DFT results

Crystal  Symmetry  System  Theory  Result  expt.
hafnia  #60  +1.5% axial strain in the [001] direction  DFT-HSE06  calculated minimum direct energy gap 6.402 eV; strain energy 1.911 meV per atom; longitudinal stress in uniaxial tension (+) or compression (−) 3.602 GPa  unstrained HfO2 (phase not stated): smallest direct gap 5.9 eV
C2H2Cl4  P21/c  at 1.5 GPa  MN12-SX  calculated minimum direct energy gap 6.667 eV  -
ZnBeTe$_2$  #31  -  MS0  calculated minimum direct energy gap 2.241 eV  -
HfLu$_2$O$_5$  #63  -  r2SCAN+rVV10  calculated minimum direct energy gap 4.530 eV  -
K$_2$TeBr$_4$I$_2$  #87  +3% biaxial strain in (001), no Poisson relaxation  DFT (LDA)  calculated minimum direct energy gap 2.152 eV  -
GaB$_2$As$_2$Sb  #119  -  HSE06@PBE  calculated minimum direct energy gap 0.905 eV  -
ordered Mo$_{0.75}$W$_{0.25}$S$_3$  #1  -  HLE17  calculated minimum direct energy gap 0.989 eV  -
BaCaW2O8  I-4m2  -  DSH  calculated minimum direct energy gap 8.313 eV  -
Al$_3$NPAs  #44  P = 5 GPa  DFT-HSE06  calculated minimum direct energy gap 1.312 eV  -
lithium peroxide  #187  +4.5% shear deformation between [0001] and [11$\bar{2}$0]  DFT (LDA)  calculated minimum direct energy gap 2.168 eV  unstrained LiO (P63/mmc): optical gap 3.0 eV (powder, 295 K, UV/Vis diffuse reflectance)